Compound  Space group  System  Theory  Remark  Result  experimental value
Fe3GeAl2  P4/mmm  -  PBEsol  -  lowest q = 0 optical phonon frequency ν_opt (minus sign if imaginary) 155.1 cm^-1  -
Y4SbTeSe2  #10  -  r2SCAN+rVV10  -  C11 124 GPa; C12 39.1 GPa; C13 57.5 GPa; C22 127 GPa; C23 58.6 GPa; C33 114 GPa  -
CH4AgClN2S  Pbca  -  r2SCAN+rVV10  -  distance to the convex hull 77 meV per atom; energy of cohesion 3.79 eV/atom; crystallographic density D_x 2.99 g/cm3  -
BaYO4B  #5  -  r²SCAN  -  net magnetization 0.00 μ_B/atom  -
AuAg2PS4  #42  holes  HSE06 with spin–orbit coupling  -  S (300 K, doping 1e+18 cm⁻³) 521 uV/K; S (300 K, doping 1e+19 cm⁻³) 326 uV/K; S (300 K, doping 1e+20 cm⁻³) 159 uV/K; S (300 K, doping 1e+21 cm⁻³) 83 uV/K  -
ordered Ba0.5Sr0.5O  #166  La_{Sr} defect  r2SCAN with HSE06 band edges  -  (0/+) thermodynamic transition level above the valence band edge 3.99 eV; (0/+) thermodynamic transition level below the conduction band edge 0.01 eV  -
HfTiNb2O6N2  P-1  -  DD-RSH-CAM with spin-orbit coupling  -  calculated bandgap 3.64 eV  -
antiperovskite Ni3MgC  -  -  r²SCAN  -  average phonon frequency of the Mg atoms 259 cm^-1; average phonon frequency of the Ni atoms 159 cm^-1; average phonon frequency of the C atoms 587 cm^-1  -
CuPt3Sr4  #25  -  r²SCAN  -  D(E_F) 0.28 per eV per atom  -
Pt2SnTiS8  #156  -  rev-vdW-DF2  -  calculated occupied-unoccupied gap 0.114 eV  -
sodalite-type C4A3  -  -  r²SCAN  -  cell volume per atom 14.8 Å3/atom  volume = 15.12 Å³/atom (diffraction)
Cu4Pd3Sc2  #12  -  r²SCAN  -  resistivity–mean free path product along the worst axis 15.2 ×10⁻¹⁶ Ω m²  -
NbTi4N4  #87  -  PBEsol  without LO-TO splitting  highest phonon wavenumber at q = 0 (without LO–TO splitting) 616 cm^-1  -
MgHgZn2Se4  I-42m  -  HSE06  -  net magnetization 0.00 μ_B/atom  -
Rh5FeMn4  #123  -  r²SCAN  -  saturation magnetization 1.82 T; spin polarization P at the Fermi energy 69 %  -
Rh12La2Sb7  #147  -  r²SCAN  -  D(E_F) 0.76 per eV per atom  -